First-principles data

1. Sr3ScP3 (strontium scandium phosphide) (space group P2_1/c), Sc monovacancy: DFT-HSE06 transition level (+3/+1) above Ev 0.99 eV, transition level (+3/+1) below Ec 1.35 eV, transition level (+1/-3) above Ev 1.39 eV, transition level (+1/-3) below Ec 0.95 eV
2. InOBr (space group Pmmn), at 300 K: r2SCAN+rVV10 median speed of heat-carrying phonons along the highest-κ direction 2.1 km s⁻¹, median lifetime of heat-carrying phonons along the direction of highest thermal conductivity 7.6 ps
3. Hf2N2S(0001) with an indium(I) bromide (111) overlayer: r2SCAN+rVV10 W_sep 0.55 J m-2, shortest film–substrate distance 2.38 Å, interface dipole potential -0.49 eV
4. Ag5BiF8 (silver bismuth fluoride) (space group I-4m2): DFT-r2SCAN effective mass of electrons in the (001) plane 1.2 m0, electron effective mass along the c axis 3.8 m0
5. Pd6GaAl5 intermetallic (space group Immm): DFT-r2SCAN Fermi-level density of states 0.30 per eV per atom
6. MgTa2C (space group R-3m): PET-OMAD-S (machine-learned potential) elastic constant C44 64.69 GPa, Poisson's ratio (Voigt–Reuss–Hill average) 0.255, longitudinal acoustic velocity (polycrystalline average) 4.717 km s⁻¹, transverse elastic wave velocity in the polycrystal 2.705 km s⁻¹, Debye temperature (elastic) 359.9 K
7. BaZr(BO3)2 (space group R-3), Si on B's site, in the growth that favours it most: r2SCAN with HSE06 band edges ΔHf (EF = E_VBM + Eg/2) 1.47 eV
8. SnGe3 (space group P-4m2): DFT-r2SCAN Δa/a (%) per 1% ΔV/V 0.34, percent c-axis strain at 1% volumetric strain 0.31
9. HfFe4Cu intermetallic (space group F-43m): DFT-HSE06 total magnetic moment per atom 1.64 Bohr magnetons per atom
10. RbBe2(BO3)F2 (space group R32): r2SCAN+rVV10 average volume per atom 12.1 Å³/atom; vs measured: volume 12.53 Å³/atom (293 K, diffraction)
11. cubic InP (space group F-43m), complex formed by a P-on-In antisite and an In monovacancy: DFT-r2SCAN (remark: P_In–v_In can rearrange into a lower defect; v_In can rearrange into a lower defect) binding energy for P(In)•• + V(In)′′ → (P(In)-V(In))× (> 0 is attractive) 1.46 eV, binding energy for P(In)•• + V(In)′′′ → (P(In)-V(In))′ (> 0 is attractive) 1.83 eV
12. KGa3(112) with a strontium sulfide (100) overlayer: r2SCAN+rVV10 W_sep 0.498 J m-2, shortest film–substrate distance 2.48 Å, interface dipole potential -0.488 eV
13. SnPbGe3Si3 (space group Pm): DFT-r2SCAN (remark: without LO-TO splitting) maximum zone-center phonon frequency (no LO-TO splitting) 363 cm⁻¹
14. TlSbP2S6 (space group P2_1), Mössbauer hyperfine parameters of 121Sb: r2SCAN+rVV10 Sb isomer shift relative to InSb -6.72 mm/s, e²qQ for Sb 6.25 mm/s, electric field gradient Vzz at Sb -14.3 ×10²¹ V/m², η of the EFG at Sb 0.16
15. La3Pd2Au3 (space group Cmcm): DFT-r2SCAN average atomic basin volume of lanthanum from Bader analysis 22.2 Å^3, average atomic basin volume of palladium from Bader analysis 22.3 Å^3, average atomic basin volume of gold from Bader analysis 27.2 Å^3
16. IrF4 (iridium fluoride) (space group P2_1/c): r2SCAN+rVV10 Néel transition temperature 20 K, mean-field critical temperature 29 K, paramagnetic Curie–Weiss temperature 18 K, magnon bandwidth 27 meV, maximum magnon propagation speed 2.6 km s⁻¹, min. magnon speed 1.6 km s⁻¹
17. Ca2Fe3Sb(PO4)6 (space group R3): r2SCAN+U average atomic basin volume of calcium from Bader analysis 13.3 Å^3, average atomic basin volume of iron from Bader analysis 7.4 Å^3, average atomic basin volume of antimony from Bader analysis 8.7 Å^3, average atomic basin volume of phosphorus from Bader analysis 2.8 Å^3, average atomic basin volume of oxygen from Bader analysis 16.0 Å^3
18. Ba2UPuS6 (space group P21/c): DFT-HSE06 calculated lowest direct bandgap 1.80 eV
19. Y4SnTe4 (yttrium tin telluride) (space group C2/m): r2SCAN with spin–orbit coupling (remark: The undoped crystal's own electrons and holes change the coefficient by 10 μV/K or more up to 10²⁰ per cm³ at 300 K, up to 10²⁰ at 600 K and up to 10²⁰ at 900 K, and the second set's often at heavier doping and lower temperature too. Those values, of which some even have their sign reversed, hang on the overlap, and on giving electrons and holes the same relaxation time. r2SCAN can close a real gap. HSE06 gives these bands no gap) intrinsic S at T = 300 K (DOS scattering model) -13 μV K⁻¹, intrinsic S at T = 600 K (DOS scattering model) -15 μV K⁻¹, intrinsic S at T = 900 K (DOS scattering model) -20 μV K⁻¹
20. Ga2AsP(112) [zincblende (110)] on zinc tin phosphide (110), fit 3: DFT-HSE06 (remark: not checked against measurements) ΔEv (Ga2AsP relative to ZnSnP2) 0.12 eV, ΔEc (Ga2AsP relative to ZnSnP2) 0.16 eV
21. Y8P3NSe3 (space group R-3m): DFT-r2SCAN (remark: metallic, and in good metals electrons carry most of the heat) B/G 1.52, speed of longitudinal sound waves 5.60 km s⁻¹, transverse wave speed cT 3.31 km s⁻¹, mean sound velocity vm 3.67 km s⁻¹, Debye characteristic temperature 380 K, glass limit of κ_lat 0.82 W/m·K
22. BaMnSe3 (barium manganese selenide) (space group C2/c): r2SCAN+rVV10 ΔE_hull 26 meV/atom, crystal binding energy relative to isolated atoms 4.11 eV per atom, volumetric mass density 5.67 g/cc
23. SeICl (space group P1): optPBE-vdW lowest q = 0 optical phonon frequency ν_opt (minus sign if imaginary) 23.47 cm⁻¹
24. SnSbS2Br (space group P21/m): r2SCAN+rVV10 conduction-band effective mass 0.34 m0
25. Ti2Pt2GaSb (titanium platinum gallium antimonide) (space group I-42d), (001) facet, terminated by 2 Pt over Ti2GaSb, from the bulk band edges: DFT-HSE06 VBM depth below vacuum 5.20 eV
26. BaAg5(10-10) with an Ag3Sn(001) overlayer: r2SCAN+rVV10 W_sep 1.75 J m-2, shortest film–substrate distance 2.80 Å, work function of Ag3Sn minus that of BaAg5 0.34 eV
27. BaZn2GaAl intermetallic (space group I4mm): DFT-r2SCAN bulk elastic modulus 53 GPa
28. La10Ga5Br4 (lanthanum gallium bromide) (space group I4/mcm): r2SCAN+rVV10 real part of the dielectric function at 633 nm 1.3, Im(ε) at 633 nm 19
29. C32H32N2O2 (space group P-1): r2SCAN+rVV10 ΔE_hull 183 meV/atom, crystal binding energy relative to isolated atoms 5.01 eV per atom, volumetric mass density 1.30 g/cc
30. antimony selenide (100) with a molybdenum diphosphide (111) overlayer: r2SCAN+rVV10 shortest film–substrate distance 2.35 Å, interface dipole potential -0.0286 eV
31. Ba2AtBrF2 (space group P4mm): r2SCAN shifted to the HSE06 gap with spin–orbit coupling zero-frequency electronic refractive index 1.89, high-frequency relative permittivity 3.56, index of refraction n for 589 nm light 1.93, Δn(λ → ∞) 0.024, 589 nm birefringence 0.026, Abbe's number 27
32. Ca4MgTa3N8 (calcium magnesium tantalum nitride) (space group R-3m): DFT-r2SCAN ⟨q_Bader⟩(Ca) 1.40 e, ⟨q_Bader⟩(Mg) 1.72 e, ⟨q_Bader⟩(Ta) 2.49 e, ⟨q_Bader⟩(N) -1.85 e